{"formula": "platinum cobaltate", "sg": "R-3m, #166", "xc": "r2SCAN+U", "mean on site force constant (Co) [N/m]": 541, "mean on site force constant (Pt) [N/m]": 313, "mean on site force constant (O) [N/m]": 358}
{"formula": "ordered PbS₀.₂₅Se₀.₇₅", "sg": "Cmmm, #65", "xc": "DFT-r2SCAN", "remark": "doubtful", "hole mass (harmonic mean over directions) [m_e]": 0.134}
{"formula": "GeSi₁₃", "sg": "C2, #5", "case": "neutral Ge-on-Si antisite defect (GeSi) (site 2 of 7), germanium-rich, 56 atoms/cell", "xc": "PET-OMat-S (machine-learned potential)", "formation energy [eV]": 0.07}
{"formula": "MgO₄Sc₂", "sg": "Fd-3m, #227", "xc": "DFT-r2SCAN", "static dielectric constant": 13.9}
{"formula": "1T'-MoTe₂(001) grown on MgS(100)", "xc": "r2SCAN+rVV10", "shortest distance across [Å]": 3.52, "interface dipole [eV]": -0.00950}
{"formula": "YPd2Zn3", "sg": "P6/mmm", "xc": "DFT-HSE06", "remark": "without LO-TO splitting", "highest zone-center phonon [cm⁻¹]": 252}
{"formula": "HfW₂(110) grown on Y₂O₃(110)", "xc": "r2SCAN+rVV10", "shortest distance across [Å]": 1.94, "interface dipole [eV]": 1.89}
{"formula": "O₆SbScYb₂", "sg": "P2₁/c, #14", "xc": "DFT-r2SCAN", "states at Fermi level with spin-orbit coupling [per eV per atom]": 0.94}
{"formula": "AgAu6In", "sg": "Amm2", "xc": "DFT-r2SCAN", "permittivity at 633 nm (ε1)": -13, "permittivity at 633 nm (ε2)": 7.6}
{"formula": "lead sesquioxide", "sg": "Cmcm, #63", "xc": "r2SCAN+rVV10", "highest phonon frequency [cm-1]": 560, "highest longitudinal phonon frequency at gamma [cm-1]": 560, "mean phonon frequency [cm-1]": 250, "Debye temperature of the mean phonon frequency [K]": 480, "widest phonon gap [cm-1]": 8, "zero point energy [meV/atom]": 46.6}
{"formula": "AlCuMg₂Se₄", "sg": "I-42m, #121", "xc": "DFT-r2SCAN", "rms displacement along one axis at 298 K (Cu) [Å]": 0.143, "rms displacement along one axis at 298 K (Mg) [Å]": 0.117, "rms displacement along one axis at 298 K (Al) [Å]": 0.102, "rms displacement along one axis at 298 K (Se) [Å]": 0.104}
{"formula": "HfOZr₂", "sg": "Pnna, #52", "xc": "DFT-r2SCAN", "shear modulus [GPa]": 78, "Young's modulus [GPa]": 198}
{"formula": "La2Ag3In4Al", "sg": "P-4m2", "xc": "DFT-r2SCAN", "interband ε2 (3 eV)": 14, "interband ε2 (5 eV)": 5.4}
{"formula": "As₃PTe₄Y₈", "sg": "R-3m, #166", "xc": "r2SCAN+rVV10", "absorption of a small sphere in water (400 to 700 nm) [μm²/μm³]": 10, "absorption of a small sphere in water (700 to 1350 nm) [μm²/μm³]": 15}
{"formula": "AlGaS₃", "sg": "Pnma, #62", "xc": "r2SCAN+rVV10", "volume [Å³ per atom]": 20.5}
{"formula": "Au₂FePd₆", "sg": "C2/m, #12", "xc": "DFT-r2SCAN", "states at Fermi level with spin-orbit coupling [per eV per atom]": 0.59}
{"formula": "L12 FePd3", "sg": "Pm-3m", "xc": "rVV10", "formation energy [eV per atom]": -0.07, "expt.": "formation enthalpy = -63.99 kJ/mol, or -0.1658 eV/atom (high-temperature direct synthesis calorimetry)"}
{"formula": "Ni₄PdPt₅", "sg": "Pmmm, #47", "xc": "DFT-r2SCAN", "mean Bader charge (Ni) [e]": 0.45, "mean Bader charge (Pd) [e]": 0.08, "mean Bader charge (Pt) [e]": -0.38}
{"formula": "Ni8Pt2Sb", "sg": "C2/m", "xc": "DFT-r2SCAN", "formation energy [eV per atom]": -0.07}
{"formula": "BaMg(SeO4)2", "sg": "R-3", "xc": "DFT-r2SCAN", "elastic constant (C15) [GPa]": -1.1}
{"formula": "PbS₂Zn", "sg": "Pmn2₁, #31", "case": "under 1 GPa", "xc": "rVV10", "lowest optical phonon at the zone centre (negative if imaginary) [cm⁻¹]": 20.54}
{"formula": "ordered Sr₀.₈Ca₀.₂O", "sg": "I4/m, #87", "case": "T = 300 K", "xc": "DFT-r2SCAN", "frequency below which heat is carried (50%) [cm-1]": 49, "frequency below which heat is carried (90%) [cm-1]": 125}
{"formula": "L12 Fe3Ga", "sg": "Pm-3m", "case": "Ru substituting for Ga, 1 in 8", "xc": "DFT-PBEsol", "remark": "doubtful", "substitution energy [eV]": 1.53}
{"formula": "Hf₃N₂O₆S₈Ta₂Zr₃", "sg": "P1, #1", "xc": "DFT-HSE06", "calculated band gap [eV]": 3.10}